When Au3BiSe4 [I-42m] is calculated with DFT (PBEsol), the reflectance at 589 nm is 43.06 %, the 589 nm refractive index is 2.692, the k (589 nm) is 2.298, the 193 nm refractive index is 1.801 and the k (193 nm) is 1.721.

When Ca2Mg5Si3 [P4mm] (at the lattice parameters of Sr2Mg5Si3) is calculated with DFT (PBEsol), the reflectance at 589 nm is 57.60 %, the 589 nm refractive index is 3.700, the k (589 nm) is 3.580, the 193 nm refractive index is 0.462 and the k (193 nm) is 1.810.

When SrCaSn2O6 [P4/mmm] is calculated with SCAN, the reflectance at 589 nm is 10.60 %, the 589 nm refractive index is 1.966, the k (589 nm) is 0.000, the 193 nm refractive index is 2.540 and the k (193 nm) is 0.446.

When MnFeCoGa [I-4m2] ((3+3) SL) is calculated with DFT (PBEsol) (remark: doubtful), the reflectance at 589 nm is 60.16 %, the 589 nm refractive index is 3.682, the k (589 nm) is 3.879, the 193 nm refractive index is 1.720 and the k (193 nm) is 1.594.

When In5GaN3Sb3 [Pmm2] is calculated with DFT (PBEsol), the reflectance at 589 nm is 33.67 %, the 589 nm refractive index is 3.070, the k (589 nm) is 1.396, the 193 nm refractive index is 1.067 and the k (193 nm) is 1.916.

We ran HSE06+BSE on ZnLuAlSe4 [I-4] (under an applied pressure of 1 GPa) and found that its reflectance at 589 nm is 25.59 % and its 589 nm refractive index is 3.047.

We ran BEEF-vdW on CaCu3O4 [Pm-3n] and found that its reflectance at 589 nm is 22.22 %, its 589 nm refractive index is 1.606, its k (589 nm) is 1.211, its 193 nm refractive index is 1.433 and its k (193 nm) is 0.929.

We ran r2SCAN meta-GGA on Ca2RuO4 [I4/mmm] and found that its reflectance at 589 nm is 5.703 %, its 589 nm refractive index is 1.585, its k (589 nm) is 0.203, its 193 nm refractive index is 2.645 and its k (193 nm) is 0.938.

When FeNiHf2O6 [R3] is calculated with DFT (PBEsol), the reflectance at 589 nm is 15.46 %, the 589 nm refractive index is 2.296 and the 193 nm refractive index is 2.277.

When YSc2Au3 [P4/mmm] is calculated with OFR2, the reflectance at 589 nm is 41.12 %, the 589 nm refractive index is 1.483, the k (589 nm) is 1.977, the 193 nm refractive index is 1.559 and the k (193 nm) is 2.419.

When MnPtSe2S2 [Cm] ((1+1) SL) is calculated with r2SCAN+rVV10, the reflectance at 589 nm is 43.12 %, the 589 nm refractive index is 3.700, the k (589 nm) is 1.982, the 193 nm refractive index is 1.662 and the k (193 nm) is 1.194.

We ran r2SCAN+rVV10 on Ti2MoS2Se4 [P3m1] and found that its reflectance at 589 nm is 34.41 %, its 589 nm refractive index is 3.568, its k (589 nm) is 0.945, its 193 nm refractive index is 1.247 and its k (193 nm) is 1.854.

When chalcopyrite cadmium tin diarsenide (+1.5% (110) biaxial strain, out-of-plane dimension fixed) is calculated with DFT (PBEsol), the reflectance at 589 nm is 37.39 %, the 589 nm refractive index is 3.258, the k (589 nm) is 1.639, the 193 nm refractive index is 0.986 and the k (193 nm) is 2.237. In the lab, unstrained CdSnAs2 (I-42d) shows a refractive index of 3.7 (experimental value quoted from a compilation).

We ran DFT (PBEsol) on Ta7Ni [I4/mmm] (at the lattice parameters of V7Ni) and found that its reflectance at 589 nm is 71.78 %, its 589 nm refractive index is 4.055, its k (589 nm) is 5.650, its 193 nm refractive index is 2.339 and its k (193 nm) is 2.700.

When TiIr [Pm-3m] (at 12 GPa) is calculated with DFT (PBEsol), the reflectance at 589 nm is 43.06 %, the k (589 nm) is 2.171 and the 193 nm refractive index is 1.043.